Experimentally, Ti2O3 (R-3c) has a volume of 10.53 Å³/atom (diffraction). DFT-PBEsol predicts that corundum-type titanium(III) oxide (R-3c) has a volume of 10.2 Å³/atom.
DFT-r2SCAN gives Hg₂ZnSeTe₂ (Imm2) (at p = 3 GPa) a volume of 29.3 Å³/atom.
DFT-r2SCAN predicts that Ti₃O₅ (trititanium pentoxide) (C2/m) (wavelength: 633, thickness: 10) has an optical reflectivity at a wavelength of 633 nm of 37 %, a LSPR quality factor −ε′/ε″ (λ = 633 nm) of 0.00, a L* colour parameter of 59, an a* (+ red, − green) of 9, a color coordinate b* of 20 and a chroma of 22.
As measured, unstrained AlAs (F-43m) has a thermal conductivity of 98 W/(m K) (300 K) and a thermal conductivity of 0.91 W/(cm K). As measured, unstrained AlAs (sphalerite, F-43m) has a thermal conductivity of 84 W/(m K) (300 K). PET-MAD-S 1.6 (machine-learned potential) gives wurtzite aluminum arsenide (P6₃mc) (+1.2% uniaxial strain parallel to [0001]) a direction-averaged lattice contribution to the thermal conductivity at room temperature of 86.75 W/mK, a lattice thermal conductivity perpendicular to the c axis at room temperature of 86.27 W/mK, a c-axis lattice thermal conductivity at room temperature of 87.69 W/mK and an average κL at room temperature (isotopically pure) of 86.75 W/mK.
r2SCAN+rVV10 shifted to the HSE06 gap predicts that Ba(NH3)2Se2 (P-1) has a calculated offset of the absorption onset above the band gap of 0.36 eV, an energy at which direct absorption first reaches 10 per micrometre of 4.99 eV, a direct absorption coefficient at 589 nm of 0.00 per μm and a maximum theoretical PV efficiency for a 0.5-micrometer-thick absorber (direct absorption only) of 5.6 %.
BEEF-vdW predicts that the Pt₄CuSn(100) surface (C2/m) (8.8 Å thick film) (remark: doubtful: it includes the strain energy of another functional's geometry) has a γ_surf of 1.22 J m-2.
DFT-PBEsol predicts that BaSbO₃ (R-3) (-2.25% (11-20) biaxial strain, out-of-plane dimension fixed) has a min. optical phonon freq. at Γ (imag. as negative) of 49.16 cm⁻¹.
SevenNet-l3i5 (machine-learned potential) gives Fe₄Pt₃Ni (I4/mmm) (remark: without LO-TO splitting) a maximum zone-center phonon frequency (no LO-TO splitting) of 272 cm⁻¹.
DFT-r2SCAN gives Ti₅Mn₂Ga (I4/mmm) an ε2 at 0.5 eV excluding the intraband (Drude) term of 39, an ε2 at 0.75 eV excluding the intraband (Drude) term of 39, an ε2 at 1 eV excluding the intraband (Drude) term of 30, an ε2 at 1.25 eV excluding the intraband (Drude) term of 31, an ε2 at 1.5 eV excluding the intraband (Drude) term of 35 and an ε2 at 2 eV excluding the intraband (Drude) term of 25.
r2SCAN+U gives Ba₄SrFe₃O₁₂ (Im-3m) an iron site moment of 3.11 μ_B.
DFT-r2SCAN gives Zr₁₁Co₄Zn₉ (Cmmm) a plasma frequency of 2.05 eV, an rms Fermi velocity ⟨v_F²⟩^(1/2) of 2.30 ×10⁵ m/s, a product of resistivity and mean free path of 30.4 ×10⁻¹⁶ Ω m², a minimum plasma frequency of 1.30 eV, a largest principal value of ωp of 2.89 eV and a ρλ product along the best axis of 17.3 ×10⁻¹⁶ Ω m².
r2SCAN+U gives CrVW₂O₈ (Cmmm) an average chromium spin moment with its induced spin polarisation included of 3 μ_B, an average vanadium spin moment with its induced spin polarisation included of 2 μ_B and an average tungsten spin moment with its induced spin polarisation included of 1 μ_B.
r2SCAN with HSE06 band edges predicts that Ga on Si's site in beta-MoSi2 (P6222) (remark: Its formation energy is below zero at every Fermi level, so either the crystal takes up this defect in bulk, or a competing phase that would limit it isn't listed) has an E(0/-) - E_VBM of 0.00 eV and an E_CBM - E(0/-) of 0.54 eV.
DFT-HSE06 gives MgZnHfO₄ (Imma) a calculated band-gap energy of 5.12 eV.
DFT-r2SCAN predicts that Zn₃Se₂Te (Imm2) has a length of lattice vector a of 4.119 Å, a b-axis lattice constant of 12.34 Å, a lattice constant c of 5.802 Å, a calculated density of 5.423 g cm⁻³, a mean nearest-neighbour distance of 2.484 Å and a min. Zn–1NN distance of 2.458 Å.
DFT-r2SCAN predicts that the 189Os Mössbauer spectrum of hexagonal osmium diboride has an Os Mössbauer isomer shift with respect to the ¹⁸⁹Ir source of 0.42 mm/s.
MACE-MPA-0 (machine-learned potential) gives BaNd₂O₄ (Cmcm) an incompressibility of 95 GPa.
DD-RSH-CAM gives a N-site vacancy in Y₂(CN₂)₃ (yttrium carbodiimide) (R-3c) an E(2-/3-) - E_VBM of 6.30 eV and an E_CBM - E(2-/3-) of 0.45 eV.
As measured, CrSiTe3 (R-3) has an ordered moment of 2.86 μB (layered rhombohedral, single crystal, for Cr, 2 K, dc magnetization) and a saturation moment per atom of 0.56 μB (single crystal, 2 K, vibrating sample magnetometry). r2SCAN+rVV10 predicts that CrSiTe₃ (chromium silicon telluride) (R-3) has a maximum local magnetic moment of 3.20 μ_B, a μ_0M_s of 0.25 T and a ferromagnetic stabilization energy relative to the lowest competing magnetic order of 1 meV per magnetic atom.
DFT-r2SCAN predicts that VMnNi₂ (P4/mmm) has an unscreened free-carrier plasma energy ħω_p of 3.66 eV, a smallest principal value of unscreened ħω_p of 3.60 eV, an energy of the lowest-lying plasmon of 13.03 eV, a total solar absorptance of an opaque surface of 39 %, a luminous transmittance of a 10 nm thick film of 10 % and a hyperbolic spectral bandwidth Δ(ħω) of 0.00 eV.
DFT-r2SCAN gives MgTi₂Ga₂ (P4/mbm) an ε2 at 0.5 eV excluding the intraband (Drude) term of 45, an ε2 at 0.75 eV excluding the intraband (Drude) term of 42, an ε2 at 1 eV excluding the intraband (Drude) term of 41, an ε2 at 1.25 eV excluding the intraband (Drude) term of 35, an ε2 at 1.5 eV excluding the intraband (Drude) term of 28 and an ε2 at 2 eV excluding the intraband (Drude) term of 17.
r2SCAN+rVV10 predicts that C₂₈H₂₆CuN₄O₁₀ (P-1) has a mean net atomic charge of N from Bader analysis of -1.34 e, a mean net atomic charge of H from Bader analysis of 0.24 e, a mean net atomic charge of Cu from Bader analysis of 1.22 e, a mean net atomic charge of C from Bader analysis of 0.37 e and a mean net atomic charge of O from Bader analysis of -1.24 e.
Experiment gives ScVO4 (I41/amd) a volume of 11.79 Å³/atom (296 K, diffraction). MACE-MPA-0 (machine-learned potential) predicts that zircon-type scandium vanadate (I4₁/amd) has a volume of 12.3 Å³/atom.
r2SCAN+rVV10 shifted to the HSE06 gap predicts that NaAg₂SbCl₈ (P-1) has a long-wavelength refractive index of 2.15, an electronic dielectric constant of 4.64, a n at 589 nm of 2.30, a long-wavelength birefringence of 0.211, a Δn at 589 nm of 1.046 and an energy at which direct absorption first reaches 1 per micrometre of 1.56 eV.